We ran DFT-r2SCAN on NbNiRu (space group Amm2, No. 38) and found that its energy above hull is 51 meV/atom, its cohesive energy is 6.03 eV/atom, its states at Fermi level is 0.60 per eV per atom, its unenhanced Sommerfeld coefficient is 4.26 mJ/(mol K²) and its density is 10.05 g/cm³.
When a (100) slab of BaPd2InGe (space group P4/nmm, No. 129) (4.5 Å film) is calculated with PBEsol+DMFT, the electronic heat capacity coefficient γ is 5.625 mJ/(mol K²).
We ran r2SCAN+rVV10 on Bi2ZnF12 (space group P-1, No. 2) and found that its isochoric heat capacity (50 K) is 81 J/(mol K), its isochoric heat capacity (100 K) is 174 J/(mol K), its isochoric heat capacity (200 K) is 272 J/(mol K), its isochoric heat capacity (298 K) is 315 J/(mol K), its isochoric heat capacity (600 K) is 357 J/(mol K) and its isochoric heat capacity (1000 K) is 368 J/(mol K).
When Hf3TaPd2 (space group P4mm, No. 99) is calculated with PBEsol+DMFT, the electronic heat capacity coefficient γ is 6.066 mJ/(mol K²).
We ran DFT-r2SCAN on CaPd3Rh4O12 (space group Im-3, No. 204) and found that its energy above hull is 73 meV/atom, its cohesive energy is 4.55 eV/atom, its states at Fermi level is 0.56 per eV per atom, its unenhanced Sommerfeld coefficient is 26.2 mJ/(mol K²) and its density is 7.52 g/cm³.
When Au14InSb (space group Amm2, No. 38) is calculated with DFT-r2SCAN, the energy above hull is 61 meV/atom, the cohesive energy is 3.28 eV/atom, the states at Fermi level is 0.29 per eV per atom, the unenhanced Sommerfeld coefficient is 10.9 mJ/(mol K²), the density is 16.93 g/cm³ and the formation energy with spin-orbit coupling is 0.024 eV/atom.
We ran DFT-r2SCAN on Lu3Ir3Ga8 (space group Immm, No. 71) and found that its energy above hull is 73 meV/atom, its cohesive energy is 4.77 eV/atom, its states at Fermi level is 0.41 per eV per atom, its unenhanced Sommerfeld coefficient is 13.6 mJ/(mol K²), its density is 11.3 g/cm³ and its formation energy with spin-orbit coupling is -0.683 eV/atom.
We ran DFT-r2SCAN on SrNiZrS3 (space group Cmcm, No. 63) and found that its energy above hull is 4 meV/atom, its cohesive energy is 5.24 eV/atom, its states at Fermi level is 0.12 per eV per atom, its unenhanced Sommerfeld coefficient is 1.68 mJ/(mol K²) and its density is 4.76 g/cm³.
Experimentally, InP (F-43m) has a volume of 25.03 Å³/atom (diffraction), a density of 4810 kg/m³ (zincblende, 298 K), a bulk modulus of 71 GPa (cubic) and a heat capacity of 46.95 J/(mol K) (298 K). We ran r2SCAN+rVV10 on zinc-blende InP and found that its volume at 300 K is 25.63 Å³/atom, its density at 300 K is 4.72 g/cm³, its static bulk modulus is 71 GPa, its bulk modulus at 0 K is 70 GPa, its bulk modulus at 300 K is 69 GPa and its heat capacity at constant pressure at 300 K is 45.2 J/(mol K).
We ran DFT-r2SCAN on LaMgZn11 (space group C2/m, No. 12) and found that its energy above hull is 69 meV/atom, its cohesive energy is 1.87 eV/atom, its states at Fermi level is 0.21 per eV per atom, its unenhanced Sommerfeld coefficient is 6.4 mJ/(mol K²) and its density is 6.92 g/cm³.
When La2Pt3CuSb4 (space group P-4m2, No. 115) is calculated with DFT-r2SCAN, the energy above hull is 66 meV/atom, the cohesive energy is 4.79 eV/atom, the states at Fermi level is 0.28 per eV per atom, the unenhanced Sommerfeld coefficient is 6.6 mJ/(mol K²), the density is 10.3 g/cm³ and the formation energy with spin-orbit coupling is -0.876 eV/atom.
When W5TiN6 (space group P3m1, No. 156) is calculated with PBEsol+DMFT, the electronic heat capacity coefficient γ is 11.84 mJ/(mol K²).
Measurements on unstrained MnGe (P213) find a Sommerfeld coefficient of 16 mJ/(mol K²). We ran PBEsol+DMFT on B20 MnGe (+3% uniaxial strain along [001], other dimensions held) and found that its electronic heat capacity coefficient γ is 23.28 mJ/(mol K²).
When Nb2Mn (space group P-3m1, No. 164) is calculated with PBEsol+DMFT, the electronic heat capacity coefficient γ is 6.078 mJ/(mol K²).
When Co8Al (space group I4/mmm, No. 139) is calculated with DFT-r2SCAN, the vibrational entropy (50 K) is 9.0 J/(mol K), the vibrational entropy (100 K) is 54.0 J/(mol K), the vibrational entropy (200 K) is 157.5 J/(mol K), the vibrational entropy (298 K) is 234.0 J/(mol K), the vibrational entropy (600 K) is 383.4 J/(mol K) and the vibrational entropy (1000 K) is 495.9 J/(mol K).
We ran PBEsol+DMFT on Cr3Cu (space group P63/mmc, No. 194) and found that its electronic heat capacity coefficient γ is 12.156 mJ/(mol K²).